First-principles data

When Zr5H8 in I4/m is calculated with r2SCAN meta-GGA, the mean Bader basin volume (Zr) is 16.1 Å³ and the mean Bader basin volume (H) is 6.8 Å³.
When tetragonal InRh in #123 is calculated with r2SCAN meta-GGA, the volume is 16 Å³ per atom. When InRh (Pm-3m) is measured, the volume is 16.32 Å³/atom (diffraction).
When Na3TaS4 in I-42m is calculated with r²SCAN+D3(BJ)-ATM, the energy of formation is -1.4 eV per atom.
When glassy Sb₀.₂₂Te₀.₄Se₀.₃₈ is calculated with r²SCAN+rVV10 (remark: a learned potential made the glass), the harmonic heat capacity (100 K) is 0.187 J/(g K), the harmonic heat capacity (150 K) is 0.209 J/(g K), the harmonic heat capacity (200 K) is 0.218 J/(g K), the harmonic heat capacity (250 K) is 0.223 J/(g K), the harmonic heat capacity (300 K) is 0.225 J/(g K) and the harmonic heat capacity (400 K) is 0.228 J/(g K).
We ran r²SCAN+rVV10 on monoclinic AlSeBr₇ in #7 and found that its mean electron mass is 2.40 electron masses.
When La2NiPt in P21/m is calculated with r2SCAN meta-GGA, the elastic constant (C46) is 3.5 GPa.
We ran r2SCAN meta-GGA on SrCa2F6 in I4/mmm and found that its energy of formation is -4.2 eV per atom.
When monoclinic C₁₄H₁₀Cl₂N₄ in #15 is calculated with r²SCAN+rVV10, the electrons per atom (filled shells, Cl 3p) is 5.0 and the band centre from the valence band top (filled shells, Cl 3p) is -4.05 eV.